## Hg5Bi2 (space group R-3m)
r²SCAN+D4 results
density ρ: 12.64 g/cm^3
energy relative to competing phases: 94 meV atom⁻¹
DOS at the Fermi level: 0.36 per eV per atom

## SeO2 (space group Pmc21), under biaxial strain of +2% in the (010) plane, other dimensions fixed
HSE06+BSE results
ground-state direct-exciton binding energy: 1.167 eV
energy of the first bright exciton: 4.111 eV
E_onset (α = 10 μm⁻¹): 3.957 eV
spectral reflectance at 589 nm: 12.81 %
real part of the complex refractive index at 589 nm: 2.115
experiment: unstrained SeO2 (P42/mbc): refractive index 1.76 (at 589 nm)

## tavorite-type LiCoSO4F
r²SCAN+U results
total magnetic moment per atom: 0.00 μB per atom

## AuSc2Ge2 (space group P4/mbm)
DFT (r2SCAN) results
shear modulus G: 54.8 GPa
Young's modulus: 140 GPa
negative ratio of transverse to axial strain: 0.28
density ρ: 7.77 g/cm^3
B: 107 GPa
universal anisotropic index: 0.40

## V3B2 (space group P4/mbm), (1 0 0) facet, 5.7-Å-thick slab
DFT (r2SCAN) results
work function Φ: 4.07 eV

## ZrPtGe (space group F-43m)
DFT (r2SCAN) results
volume per atom: 19.6 Å³ per atom
experiment: ZrPtGe (Pnma): volume 16.91 Å³/atom (295 K, diffraction)

## Ti2LaSr2O7 (space group Cm)
hybrid DFT (HSE06) results
max abs(m) in Ti atomic spheres: 0.59 μB

## Pnma YCuS2(101) on Fd-3m MgSc2S4(100)
r²SCAN+rVV10 with HSE06 band edges results
valence band offset of the film with respect to the substrate: 0.897 eV
conduction band offset of the film with respect to the substrate: 0.940 eV

## Sn3Si4C3 (space group R3m), +1% biaxial strain parallel to (0001)
DFT-PBEsol results
calculated VBM–CBM gap: 0.00 eV

## Ti3CNS (space group P-3m1)
DFT (r2SCAN) results
Ti 3d electron count per atom (filled states): 2.7
titanium 3d band centre (filled states only, Fermi level at zero): -3.37 eV
C 2p electron count per atom (filled states): 3.4
carbon 2p band centre (filled states only, Fermi level at zero): -3.66 eV
N 2p electron count per atom (filled states): 4.2
nitrogen 2p band centre (filled states only, Fermi level at zero): -5.40 eV

## ZnCdHg2SeS3 (space group Cm)
hybrid DFT (HSE06) results
calculated E_g^dir: 1.17 eV

## Bi2Fe4O9 (space group Pbam)
r²SCAN+U results
bulk elastic modulus: 89 GPa
experiment: bulk modulus 74 GPa (X-ray diffraction in a diamond anvil cell)

## GaIn5Se3S3 (space group P3m1), +0.75% biaxial strain parallel to (0001)
rVV10 results
strain-induced change in total energy: 0.777 meV atom⁻¹
mean in-plane normal stress in the tension-positive convention: 0.584 GPa

## Na4BiNb3O12 (space group R-3)
DFT (r2SCAN) results
bulk elastic modulus: 80 GPa

## CuBa2O2F (space group R-3m), -1% biaxial strain parallel to (0001)
DFT (r2SCAN) results
ε_s: 10.9

## SnRhSbO6 (space group P42nm), electrons
r²SCAN with spin–orbit coupling results
peak τ-scaled power factor σS²/τ at 300 K: 8.1 ×10¹⁰ W/(m K² s)
peak τ-scaled power factor σS²/τ at 600 K: 24 ×10¹⁰ W/(m K² s)
peak τ-scaled power factor σS²/τ at 900 K: 42 ×10¹⁰ W/(m K² s)

## monoclinic double perovskite MnNiLu2O6
r²SCAN+U results
bulk elastic modulus: 201 GPa

## RbHgIF2 (space group P21/m)
r²SCAN+rVV10 results
electron effective mass m_n* (density of states): 0.63 m₀
conduction band effective density of states N_c at 300 K: 1.3e+19 cm⁻³
gap to the next-higher conduction band: 1.40 eV
effective mass of a hole (m*_h): 7.3 m₀
hole DOS effective mass: 15 m₀
effective density of states in the valence band at 300 K: 1.4e+21 cm⁻³

## Mo3Cr2O12 (space group R-3)
r²SCAN+U results
density ρ: 3.41 g/cm^3
energy relative to competing phases: -20 meV atom⁻¹

## SnAg2Te2S (space group Cmc21)
r²SCAN+rVV10 shifted to the HSE06 gap results
calculated offset of the absorption onset above the band gap: 0.14 eV
photon energy at which the direct absorption coefficient reaches 10 μm⁻¹: 1.34 eV
direct optical absorption coefficient α at λ = 589 nm: 16 per μm
ideal solar cell efficiency for a 0.5 μm thick absorber with direct absorption only: 17.2 %

## GaIrTiMg (space group F-43m)
DFT (LDA) results
calculated minimum direct energy gap: 1.184 eV

## La15GdO24 (space group C2)
DFT (r2SCAN) results
distance to the convex hull: 5 meV atom⁻¹
atomisation energy per atom: 6.96 eV/atom
density ρ: 5.97 g/cm^3

## PdLi2P2O7 (space group Imma), calculated at 300 K
DFT (r2SCAN) results
cutoff frequency for 50% of the phonon heat transport: 56 cm^-1
cutoff frequency for 90% of the phonon heat transport: 176 cm^-1

## SnPd5Ti (space group P4/mmm)
DFT (r2SCAN) results
formation energy from the elements: -0.57 eV/atom